The first ionization potential of arsenic is 9.79 eV.

Tables give the first ionization potential of selenium as 9.75 eV.